Simulation summary

formula  symmetry  method  result  measured
Ga2 Ir3 Zn2  R3̄m  r2SCAN  shear modulus 55.0 GPa; Young's modulus 150 GPa; Poisson ratio 0.37; density 13.4 g/cm³; hydrostatic bulk modulus 187 GPa; universal anisotropy index 0.67  -
Ir1 La2 Pd1  Amm2  r2SCAN  shear modulus 21.5 GPa; Young's modulus 59.4 GPa; Poisson ratio 0.38; density 9.73 g/cm³; hydrostatic bulk modulus 83.2 GPa; universal anisotropy index 1.2  -
Sc4Ni2CuAg  R-3m  r2SCAN  shear modulus 36.9 GPa; Young's modulus 98.9 GPa; Poisson ratio 0.34; density 5.73 g/cm³; hydrostatic bulk modulus 104 GPa; universal anisotropy index 0.03  -
Al2 Hf1 Pd4 Ti1  P6̄m2  r2SCAN  shear modulus 49.5 GPa; Young's modulus 135 GPa; Poisson ratio 0.36; density 8.99 g/cm³; hydrostatic bulk modulus 164 GPa; universal anisotropy index 0.65  -
Fe1 Ir2  C2/m  r2SCAN  shear modulus 146 GPa; Young's modulus 374 GPa; Poisson ratio 0.28; density 17.9 g/cm³; hydrostatic bulk modulus 280 GPa; universal anisotropy index 0.60  -
Pd1 Se1  P4₂/mbc  r2SCAN  shear modulus 24.6 GPa; Young's modulus 68.4 GPa; Poisson ratio 0.39; density 7.66 g/cm³; hydrostatic bulk modulus 104 GPa; universal anisotropy index 1.5  Pd1 Se1 (P42/m): density = 7.8 g/cm³
Sc2Ir3In  P-3m1  r2SCAN  shear modulus 92.9 GPa; Young's modulus 239 GPa; Poisson ratio 0.29; density 13.1 g/cm³; hydrostatic bulk modulus 189 GPa; universal anisotropy index 0.17  -
Sn2SeS  Pmn21  r2SCAN+rVV10  shear modulus 21.0 GPa; Young's modulus 51.6 GPa; Poisson ratio 0.23; density 5.59 g/cm³; hydrostatic bulk modulus 29.5 GPa; universal anisotropy index 1.6  -
Al4 Co5 Nb1  P4/mmm  r2SCAN  shear modulus 120 GPa; Young's modulus 289 GPa; Poisson ratio 0.21; density 6.85 g/cm³; hydrostatic bulk modulus 166 GPa; universal anisotropy index 0.27  -
Ge3 Ta5  I4/mcm  r2SCAN  shear modulus 119 GPa; Young's modulus 302 GPa  -
Br4 Cl3 Nb3 S1  P3m1  r2SCAN+rVV10  shear modulus 21 GPa; Young's modulus 51 GPa  -
Co3Zn  Pm-3m  r2SCAN  shear modulus 64 GPa; Young's modulus 171 GPa  -
ZnTe  P6422  r2SCAN+rVV10  shear modulus 31.4 GPa; Young's modulus 79.6 GPa; Poisson ratio 0.27; density 6.29 g/cm³; hydrostatic bulk modulus 57.1 GPa; universal anisotropy index 0.03  ZnTe (F-43m): shear modulus = 23.4 GPa, Young's modulus = 61.1 GPa, Poisson's ratio = 0.3; ZnTe (cubic, F-43m): density = 5.51 g/cm³ (298 K); ZnTe (zincblende, F-43m): bulk modulus = 51 GPa
Ge3 Hf5  I4/mcm  r2SCAN  shear modulus 81 GPa; Young's modulus 204 GPa  -
Ag1 Mo1 Pd2  P4/mmm  r2SCAN  shear modulus 66.6 GPa; Young's modulus 177 GPa; Poisson ratio 0.33; density 11.2 g/cm³; hydrostatic bulk modulus 176 GPa; universal anisotropy index 1.1  -
B1 YSb  -  PBEsol  shear modulus 38 GPa; Young's modulus 95 GPa  -